First-principles data

Q: What does DFT (LDA) give for L10 PtZn in P4/mmm, tetragonal?
A: The theoretical Eg is 0.00 eV.

Q: What does vdW-DF3-opt2 give for CaGaCl3 in R-3, rhombohedral?
A: The theoretical Eg is 3.57 eV.

Task: estimate the DFT-r2SCAN result for Na5AuI4 in I4/mmm, tetragonal.
Answer: theoretical Eg 2.96 eV

Measurements on ScN (Fm-3m) find a band gap of 1.2 eV (rock salt, ARPES).
Task: estimate the MS2 result for rock-salt ScN in Fm-3m.
Answer: theoretical Eg 0.22 eV

Task: estimate the DFT-PBE result for the (100) surface of Ti2GeSi3 in C2 (8.4 Å film).
Answer: theoretical Eg 0.00 eV

Task: estimate the DFT-HSE06 result for Hg4Se3S in P-43m.
Answer: theoretical Eg 0.00 eV

Task: estimate the DD-RSH-CAM with spin-orbit coupling result for thallium calcium bromide in Pnma, orthorhombic.
Answer: theoretical Eg 5.55 eV

Task: estimate the DFT-PBEsol result for BaPd3Zn2 in P6/mmm, hexagonal.
Answer: theoretical Eg 0.00 eV